Values from experiment

Task: give the experimental result for Na2SO4 (P-3m1, Z = 2).
Answer: unit cell volume 182.9 Å³

Task: give the experimental result for AlF3 (VF3 type, R-3c, hexagonal axes, 24 atoms per cell).
Answer: unit cell volume 261.5 Å³

Task: give the experimental result for C7H6FNO4 (C2/c, Z = 4, 293 K, diffraction).
Answer: unit cell volume 779.3 Å³

Q: What unit cell volume has been measured for Zn2Mo3O8 (P63mc, 26 atoms per cell, diffraction)?
A: 284.4 Å³.

Q: What unit cell volume has been measured for SiF4 (cubic, I-43m, 10 atoms per cell)?
A: 159.2 Å³.

Q: What unit cell volume has been measured for MgLa (CsCl type, Pm-3m, 2 atoms per cell, 298 K)?
A: 62.1 Å³.

Task: give the experimental result for NaGdH2S2O9 (P3221, 45 atoms per cell, 296 K, diffraction).
Answer: unit cell volume 523.7 Å³

Task: give the experimental result for Ni (fcc, Fm-3m, 4 atoms per cell).
Answer: unit cell volume 43.24 Å³

Task: give the experimental result for Pr5C2Br9 (P21/c, 64 atoms per cell, diffraction).
Answer: unit cell volume 1888 Å³

Q: What unit cell volume has been measured for PrB2Ir3 (P6/mmm, Z = 1, diffraction)?
A: 81.6 Å³.

Task: give the experimental result for GdNi5 (P6/mmm, Z = 1, diffraction).
Answer: unit cell volume 82.75 Å³

Task: give the experimental result for MgCO3 (magnesite, R-3c, hexagonal axes, 30 atoms per cell, single crystal, X-ray diffraction).
Answer: unit cell volume 279.1 Å³

Task: give the experimental result for CuCN7H (P212121, Z = 4, 173 K, diffraction).
Answer: unit cell volume 486 Å³

Q: What unit cell volume has been measured for H6PtN2Cl2 (P4/mnc, 44 atoms per cell, 293 K, diffraction)?
A: 520.6 Å³.

Q: What unit cell volume has been measured for BaNb7O9 (P4/mmm, 17 atoms per cell, diffraction)?
A: 218.7 Å³.

Task: give the experimental result for C14H10Cl4FeO2S7 (P-1, 76 atoms per cell, 296 K, diffraction).
Answer: unit cell volume 1118 Å³

Q: What unit cell volume has been measured for RbTlO2 (CsCl2I type, R-3m, hexagonal axes, 12 atoms per cell)?
A: 198.2 Å³.

Q: What unit cell volume has been measured for RhAl (CsCl type, Pm-3m, 2 atoms per cell)?
A: 26.46 Å³.

Q: What unit cell volume has been measured for C5H10O3N2 (P212121, Z = 4, 100 K, diffraction)?
A: 689.1 Å³.

Q: What unit cell volume has been measured for CaGa4 (BaAl4 type, I4/mmm, 10 atoms per cell)?
A: 202.9 Å³.

Task: give the experimental result for Ge3Bi2Te6 (R-3m, hexagonal axes, Z = 3, powder X-ray diffraction).
Answer: unit cell volume 990.4 Å³

Q: What unit cell volume has been measured for Zn4As2O9 (P21/c, Z = 4, diffraction)?
A: 715.4 Å³.

Task: give the experimental result for CeAl20Cr2 (Fd-3m, 184 atoms per cell, 298 K, diffraction).
Answer: unit cell volume 3043 Å³

Task: give the experimental result for CoN (F-43m, Z = 4, powder, X-ray diffraction).
Answer: unit cell volume 78.4 Å³

Q: What unit cell volume has been measured for CeVO4 (zircon, I41/amd, 24 atoms per cell, powder, XRD)?
A: 353.5 Å³.

Q: What unit cell volume has been measured for TmTl (Pm-3m, 2 atoms per cell, diffraction)?
A: 51.11 Å³.

Q: What unit cell volume has been measured for PaO2 (Fm-3m, 12 atoms per cell)?
A: 166.8 Å³.

Task: give the experimental result for MnAs (Pnma, Z = 4, diffraction).
Answer: unit cell volume 133.8 Å³

Q: What unit cell volume has been measured for Sm2TiMnO6 (P21/c, Z = 2, diffraction)?
A: 242.7 Å³.

Task: give the experimental result for YbB4 (P4/mbm, 20 atoms per cell).
Answer: unit cell volume 199.1 Å³

Task: give the experimental result for Y5Si3 (P63/mcm, 16 atoms per cell, polycrystal, powder X-ray diffraction).
Answer: unit cell volume 388.4 Å³

Q: What unit cell volume has been measured for Mn2Nb (MgZn2 type (C14), P63/mmc, 12 atoms per cell)?
A: 162.8 Å³.